{"formula": "Ba3Ag2Zn3", "sg": "Cmcm, #63", "xc": "r2SCAN", "σ_abs/V for a small spherical nanoparticle in water at λ = 400–700 nm [μm²/μm³]": 42, "σ_abs/V for a small spherical nanoparticle in water at λ = 700–1350 nm [μm²/μm³]": 5.3}
{"formula": "Fe", "sg": "R-3m, #166", "xc": "r2SCAN", "per-atom electron population of the occupied Fe(3d) states": 6.7, "mean energy of the filled iron 3d states measured from the Fermi level [eV]": -2.74}
{"formula": "RbLu(SeO4)2", "sg": "P-3, #147", "xc": "r2SCAN", "energy offset between the first and second valence bands [eV]": 0.00}
{"formula": "Rb2MgBr4", "sg": "I4/mmm, #139", "xc": "r2SCAN+rVV10", "shear modulus G [GPa]": 9, "Young's modulus [GPa]": 24}
{"formula": "AgCuZnSiTe4", "sg": "I-4, #82", "xc": "r2SCAN", "ΔEf [eV/atom]": -0.21}
{"formula": "Y3Pd3Ga8", "sg": "Immm", "xc": "r2SCAN", "Im ε_inter at ħω = 0.5 eV": 49, "Im ε_inter at ħω = 0.75 eV": 26, "Im ε_inter at ħω = 1 eV": 31, "Im ε_inter at ħω = 1.25 eV": 33, "Im ε_inter at ħω = 1.5 eV": 35, "Im ε_inter at ħω = 2 eV": 29}
{"formula": "ZrIrGa2", "sg": "Cmcm", "xc": "r2SCAN", "mean atomic volume [Å^3/atom]": 16.6}
{"formula": "Fr2NaAmBr6", "sg": "Fm-3m, #225", "xc": "r2SCAN+rVV10", "NN Am–Br separation [Å]": 2.84, "NN Na–Br separation [Å]": 2.85, "NN Fr–Br separation [Å]": 4.02}
{"formula": "W3MoS4Se2Te2", "sg": "P3m1, #156", "case": "point defect Se_S^{×} (site 3 of 4), 48-site supercell, all Δμ = 0 relative to the elemental phases", "xc": "rVV10", "E_form [eV]": 0.54}
{"formula": "BiAuOS", "sg": "C2/m", "case": "electrons", "xc": "r2SCAN + spin-orbit coupling", "remark": "The undoped crystal's own electrons and holes change the coefficient by 10 μV/K or more up to 10¹⁹ per cm³ at 300 K, up to 10²⁰ at 600 K and up to 10²⁰ at 900 K, and the second set's often at heavier doping and lower temperature too. Those values, of which some even have their sign reversed, hang on the overlap, and on giving electrons and holes the same relaxation time. r2SCAN can close a real gap. HSE06 gives these bands a gap of 0.03 eV", "S at carrier concentration 1e+18 cm⁻³ and T = 900 K [uV/K]": 45, "S at carrier concentration 1e+19 cm⁻³ and T = 900 K [uV/K]": 40, "S at carrier concentration 1e+20 cm⁻³ and T = 900 K [uV/K]": -13}
{"formula": "MoCl3", "sg": "R-3c, #167", "xc": "PBE0", "remark": "not the ground state", "mean atomic volume [Å^3/atom]": 22.9, "lab value": "MoCl3 (C2/c): volume 22.32 Å³/atom (diffraction)"}
{"formula": "TiGeO4", "sg": "P21212", "case": "neutral O vacancy (next to 2 Ge and 1 Ti), 24-atom cell", "xc": "HSE06", "calculated maximum gap around the Fermi energy [eV]": 2.671, "calculated HOMO-LUMO gap [eV]": 2.671}
{"formula": "zircon-type ScVO4", "sg": "I4_1/amd, #141", "case": "6 GPa", "xc": "MS-PBEl", "calculated energy gap [eV]": 2.97, "lab value": "ScVO4 (I41/amd) at ambient pressure: optical gap 3.49 eV (77 K, lowest band of the luminescence excitation spectrum)"}
{"formula": "Ca5Pt2Ga", "sg": "I4/mcm", "xc": "r2SCAN", "mean atomic volume [Å^3/atom]": 26.6}
{"formula": "HfZrO4", "sg": "Pc, #7", "case": "(Sc_Hf + Si_Hf) complex, ordered alloy structure", "xc": "PBE0", "remark": "some electrons of Sc_Hf–Si_Hf(-2) may be the host's own", "(2-/1-) CTL above the VBM [eV]": 5.35}
{"formula": "La5Au3Al17", "sg": "I4mm", "xc": "r2SCAN", "per-atom electron population of the occupied Al(3p) states": 2.2, "mean energy of the filled aluminum 3p states measured from the Fermi level [eV]": -3.35}